Task: estimate the DFT-r2SCAN result for Hf3Rh5 in Pbam.
Answer: volume per atom 16.1 A^3/atom
In experiments on Hf3Rh5 (Pbam), the volume is 15.90 Å³/atom (diffraction).

Task: estimate the DFT-r2SCAN result for Ni₂Ga₃ in No. 164 (biaxially strained by -1% in the (0001) plane).
Answer: volume per atom 13.4 A^3/atom
Experiment gives unstrained Ni2Ga3 (P-3m1) a volume of 13.89 Å³/atom (diffraction).

Q: What does r2SCAN+rVV10 give for Hf₂ZrZnN in No. 63?
A: The volume per atom is 16.4 A^3/atom.

Task: estimate the PET-OMAD-S (machine-learned potential) result for RuAl in P3m1.
Answer: volume per atom 14.1 A^3/atom
In experiments on RuAl (Pm-3m), the volume is 13.39 Å³/atom (diffraction).

Task: estimate the DFT-r2SCAN result for PbLaLuS₄ in No. 62.
Answer: volume per atom 24.8 A^3/atom

Task: estimate the r2SCAN+rVV10 result for Al₂Br₃Cl₃ in No. 157.
Answer: volume per atom 24.8 A^3/atom

Task: estimate the DFT-r2SCAN result for KBaAsO₄ in No. 62.
Answer: volume per atom 16.9 A^3/atom

Task: estimate the DFT-PBEsol result for MgZnO2 in P4/mmm.
Answer: volume per atom 9.5 A^3/atom

Task: estimate the r2SCAN+rVV10 result for TlPt₂S₃ in No. 186.
Answer: volume per atom 21.6 A^3/atom

Task: estimate the DFT-r2SCAN result for FrAcHf₂O₆ in No. 31.
Answer: volume per atom 14.9 A^3/atom

Q: What does DFT-r2SCAN give for CaLaF5 in P4/mmm?
A: The volume per atom is 12.7 A^3/atom.

Task: estimate the DFT-PBE result for Y₃Ni₃Sb₂Te in No. 44.
Answer: volume per atom 21.5 A^3/atom

Q: What does r2SCAN+rVV10 give for ScCrC₂ in No. 194?
A: The volume per atom is 10.3 A^3/atom.

Task: estimate the DFT-PBEsol result for HfSiC₂ in No. 156 ([11̄00] axis strained uniaxially by +2%).
Answer: volume per atom 13.1 A^3/atom

Q: What does DFT-PBEsol give for NaI in Fm-3m?
A: The volume per atom is 32.9 A^3/atom.
As measured, NaI (Fm-3m) has a volume of 33.90 Å³/atom (diffraction).

Q: What does r2SCAN+rVV10 give for Cs2CeBr6 in Fm-3m?
A: The volume per atom is 36.8 A^3/atom.

Q: What does PET-OMat-S (machine-learned potential) give for BAlN₂ in No. 26?
A: The volume per atom is 8.2 A^3/atom.

Task: estimate the DFT-r2SCAN result for Cu2Sb-type Fe₂As.
Answer: volume per atom 13.0 A^3/atom
In the lab, it shows a volume of 13.10 Å³/atom (diffraction).

Q: What does DFT-PBE give for TiS in No. 129 (remark: doubtful: it relaxed to a cell whose proportions differ from the given one's by over 8%)?
A: The volume per atom is 16.5 A^3/atom.
In experiments on TiS (R-3m), the volume is 14.86 Å³/atom (diffraction).

Q: What does DFT (LDA) give for In₂AlN₃ in No. 164?
A: The volume per atom is 10.8 A^3/atom.

Task: estimate the DFT (LDA) result for O3-NaScO₂ (pressure: 4 GPa).
Answer: volume per atom 10.7 A^3/atom
Measurements on NaScO2 (R-3m) at ambient pressure find a volume of 11.77 Å³/atom (diffraction).

Task: estimate the DFT-r2SCAN result for ZnHfO3 in R3c.
Answer: volume per atom 11.5 A^3/atom

Task: estimate the DFT-r2SCAN result for Sr₂CuO₃ in No. 71.
Answer: volume per atom 14.5 A^3/atom
Experiment gives it a volume of 14.54 Å³/atom (diffraction).

Q: What does DFT-r2SCAN give for Hf2TlC in P63/mmc?
A: The volume per atom is 17.8 A^3/atom.

Q: What does r2SCAN+rVV10 give for MgZrNi₂Bi₂ in No. 31?
A: The volume per atom is 19.8 A^3/atom.

Q: What does DFT-r2SCAN give for YC₄ in No. 63?
A: The volume per atom is 11.9 A^3/atom.

Q: What does DFT-r2SCAN give for LiRe2Rh3 in P-6m2?
A: The volume per atom is 14.0 A^3/atom.

Q: What does DFT-r2SCAN give for B₄O₅F₂ in No. 62?
A: The volume per atom is 8.6 A^3/atom.

Task: estimate the r2SCAN+rVV10 result for 1H-CaAlSi in P-6m2.
Answer: volume per atom 22.1 A^3/atom

Task: estimate the DFT-PBEsol result for Y2C in R-3m (at 3 GPa).
Answer: volume per atom 21.3 A^3/atom
In the lab, Y2C (R-3m) at ambient pressure shows a volume of 22.71 Å³/atom (diffraction).

Q: What does r2SCAN+U give for NaFeO₂ in No. 5?
A: The volume per atom is 13.7 A^3/atom.
Experimentally, NaFeO2 (Pna21) has a volume of 13.60 Å³/atom (diffraction).

Q: What does DFT-r2SCAN give for TlCuMnTe₂ in No. 9?
A: The volume per atom is 28.0 A^3/atom.